Laboratory data

- MoTe2 (2H, P63/mmc, 6 atoms per cell, slightly Te-deficient, MoTe2-x with x 0.01-0.1): volume of the conventional unit cell (experimental) 149.8 Å³
- EuIn4Au2 (Pnma, Z = 4, 293 K, diffraction): volume of the conventional unit cell (experimental) 647.4 Å³